First-principles data

- BaFeMo2O8 [C2/m, monoclinic]: r2SCAN+U calculated density 4.15 g cm⁻³
- SrTiSiO5 [C2/c, monoclinic], strontium-site vacancy (VSr), optimal growth conditions for forming the defect: r2SCAN with HSE06 band edges (remark: further charges may be stable) ΔEf(q = +3) with the Fermi energy at the VBM 1.42 eV, ΔEf(q = +2) with the Fermi energy at the VBM 2.07 eV, ΔEf(q = +1) with the Fermi energy at the VBM 3.25 eV, ΔEf(q = 0) with the Fermi energy at the VBM 4.55 eV, ΔEf(q = -1) with the Fermi energy at the VBM 5.26 eV, ΔEf(q = -2) with the Fermi energy at the VBM 6.44 eV
- CsCl-type ScIr (110) surface: DFT (r2SCAN) WF 4.18 eV
- B4AsP3 [P6_3mc, hexagonal]: DFT-PBEsol incompressibility 163 GPa
- Pt5PdS12 [C2/m, monoclinic], [100] axis strained uniaxially by -0.8%: rev-vdW-DF2 volume per atom 19.2 Å³/atom
- Mn4Co8GeSi3 [R-3m]: DFT (r2SCAN) minimum manganese–cobalt bond distance d_min 2.40 Å, minimum cobalt–silicon bond distance d_min 2.41 Å, minimum cobalt–germanium bond distance d_min 2.44 Å
- ScVO4 [P2/c, monoclinic], electrons in the conduction band: r2SCAN + SOC absolute Seebeck coefficient S(T = 300 K) at doping level N = 1e+18 cm⁻³ -734 μV K⁻¹, absolute Seebeck coefficient S(T = 300 K) at doping level N = 1e+19 cm⁻³ -536 μV K⁻¹, absolute Seebeck coefficient S(T = 300 K) at doping level N = 1e+20 cm⁻³ -340 μV K⁻¹, absolute Seebeck coefficient S(T = 300 K) at doping level N = 1e+21 cm⁻³ -157 μV K⁻¹
- SrCeAgSe3 [Cmcm]: r2SCAN+rVV10 shifted to the HSE06 gap RI at 589 nm (along a) 2.51, RI at 589 nm (along b) 2.47, n (E ∥ c, λ = 589 nm) 2.48
- BaIn2Sn8 [C2/m]: DFT (r2SCAN) volume per atom 30.5 Å³/atom
- Hf2CuZn6 [P-3m1]: DFT (r2SCAN) incompressibility 117 GPa
- Zr4Zn3In [P4/mmm, tetragonal]: DFT-PBEsol incompressibility 110 GPa
- Cu2MgO4 [Fd-3m, cubic]: DFT (r2SCAN) depth of the other spin channel's band edge below the valence band maximum 0.60 eV, absolute difference between majority- and minority-spin CBM energies 4.08 eV
- rhombohedral CrBr3: r2SCAN + SOC magnetic anisotropy constant K 0.11 MJ/m³, magnetocrystalline anisotropy energy 0.071 meV per magnetic atom, anisotropy field 0.82 T, magnetic hardness parameter κ 1.12, theoretical limit of the magnetic energy product (BH)_max 21 kJ/m³, spin-only magnetisation 0.33 T; vs measured: magnetic anisotropy constant 0.086 MJ/m³ (at 5 K, by SQUID magnetometry, on a single crystal), saturation magnetisation 0.339 T (0 K)
- In2O3 [Pbcn, orthorhombic]: r2SCAN+D3(BJ)-ATM lowest Γ-point phonon frequency excluding acoustic modes (imaginary reported as negative) 95.97 1/cm, average electronic part of the relative permittivity 4.652, n_avg (long-wavelength limit, mean over directions) 2.157; vs measured: In2O3 (Ia-3): electronic permittivity 4.08 (single crystal), refractive index 2.093 (at 589.3 nm, minimum-deviation prism)
- CoAsTe [P2_1/c, monoclinic]: hybrid DFT (HSE06) theoretical bandgap energy 0.12 eV
- alpha-WB, absolute temperature 600 K: DFT (r2SCAN) (remark: metallic, and in good metals electrons carry most of the heat; by r2SCAN, their part is 49 W/(m K) at 300 K; the lattice part leaves out scattering by electrons, so may be too high) κL 12 W/m-K, κ_lat without phonon-isotope scattering 12 W/m-K, lattice contribution to the thermal conductivity with 100 nm grains 8.3 W/m-K, lattice heat diffusivity 3.3 mm²/s, isochoric heat capacity per unit volume 3.69 MJ/(m³ K), heat-capacity-weighted anharmonic linewidth-to-frequency ratio in percent 2.2
- Nd2AgHg3 [Fmmm, orthorhombic]: DFT (r2SCAN) volume per atom 24.6 Å³/atom
- V2RhPt [P4/mmm, tetragonal]: DFT (r2SCAN) average volume of vanadium atoms by Bader partitioning 9.8 Å³, average volume of rhodium atoms by Bader partitioning 16.5 Å³, average volume of platinum atoms by Bader partitioning 19.1 Å³
- Ag2SnCl6 [R-3]: r2SCAN+rVV10 rms vibrational amplitude of silver along a single axis at T = 298 K 0.217 Å, rms vibrational amplitude of tin along a single axis at T = 298 K 0.125 Å, rms vibrational amplitude of chlorine along a single axis at T = 298 K 0.154 Å
- Sr2ZnO3 [C2/c, monoclinic]: DFT (r2SCAN) b-axis electron effective mass 0.37 mₑ, conduction-band effective mass 17° off the bc-plane normal 0.37 mₑ, electron mass 17° off the c-axis 0.43 mₑ
- RbTl2PaF8 [I-4m2]: DFT (r2SCAN) conduction-band effective mass parallel to the ab plane 42 mₑ
- PbSe3 [P2_1/m, monoclinic]: r2SCAN+rVV10 and r2SCAN electron polaron coupling constant α 0.448, electron polaron binding energy 6.6 meV, polaronic electron mass 0.25 mₑ, effective longitudinal optical phonon frequency 15 meV
- IrCuIn2 [Pmmm, orthorhombic]: PET-MAD-S 1.6 (machine-learned potential) lowest Γ-point phonon frequency excluding acoustic modes (imaginary reported as negative) 91.95 1/cm
- YHOSe (100) surface [P2_1/m, monoclinic], t_film = 10.3 Å: HISS E_vac − E_CBM 2.45 eV